Formula	Symmetry	Case	Method	Remark	Result	expt.
rhombohedral Au₂Sb₃	R3̄m	-	r2SCAN+rVV10	-	magnetization M 0.0 μB/atom	-
H-form phosphorus(V) oxide	-	-	r2SCAN+D4	-	mass density 2.44 g/cc; formation energy ΔEcp relative to the most competing phases 59 meV/atom	density 2.3 g/cm³ (H-form)
cubic PbPd₂Tm	Fm3̄m	-	DFT-PBE	-	mass density 12.17 g/cc; formation energy ΔEcp relative to the most competing phases 24 meV/atom; density of states at the Fermi level 0.47 per eV per atom	-
orthorhombic GeSi₃O₈	Cmmm	biaxial ε∥ = -1.6%, (001) plane	DFT (LDA)	-	orientationally averaged effective hole mass (harmonic average) 1.162 mₑ; energy difference ΔE with respect to the unstrained lattice 7.139 meV/atom; avg. in-plane stress (+ = tension) -9.073 GPa	-
inverse perovskite InSc₃C	-	-	DFT (r2SCAN)	-	mass density 4.62 g/cc; formation energy ΔEcp relative to the most competing phases -174 meV/atom; density of states at the Fermi level 0.07 per eV per atom	-
monoclinic palladium(II) disulfate	P2₁	-	r2SCAN+rVV10	-	ΔHf -1.1 eV per atom	-
PbCl2	Fm-3m	-	DFT-PBE	without LO-TO splitting	top zone-centre optical mode 167 cm-1	-
monoclinic MoRh₂O₆	P2	-	hybrid DFT (HSE06)	-	theoretical energy gap 1.2 eV	-
tetragonal AgCsF₅	P4/nmm	-	DFT (r2SCAN)	-	cell volume per atom 19 A^3/atom	-
hexagonal MoGe	P6̄m2	-	DFT-PBEsol	-	phonon resistivity ρph perpendicular to c at T = 300 K 21.03 μΩ·cm; 300 K lattice-scattering resistivity along c 8.642 μΩ·cm; EPC constant λ 0.169; electronic mean free path ℓ at 300 K 14.37 nm	-
orthorhombic lithium metagermanate	Cmc2₁	-	r2SCAN0	-	theoretical energy gap 7.0 eV	optical gap 6.0 eV
orthorhombic TaLu₃O₇	C222₁	-	r2SCANh	-	theoretical minimum vertical gap between the valence and conduction bands 4.94 eV; mass density 9.71 g/cc; formation energy ΔEcp relative to the most competing phases 11 meV/atom	-
orthorhombic Sr₂Si₅	Amm2	-	DFT (r2SCAN)	-	mass density 3.34 g/cc; formation energy ΔEcp relative to the most competing phases 172 meV/atom; atomization energy per atom 4.04 eV per atom; density of states at the Fermi level 0.40 per eV per atom	-
rhombohedral MoNa₃O₃F₃	R3	-	DFT (r2SCAN)	-	ΔHf -2.6 eV per atom	-
tetragonal Ruddlesden-Popper Hf₂Sr₃O₇	-	nonmagnetic calculation	DFT-PBE	-	mass density 6.73 g/cc; atomization energy per atom 6.50 eV per atom	-
FeNiBeSi	P4/nmm	-	DFT-PBE	-	mass density 6.37 g/cc; formation energy ΔEcp relative to the most competing phases -20 meV/atom; atomization energy per atom 5.00 eV per atom; density of states at the Fermi level 0.35 per eV per atom	-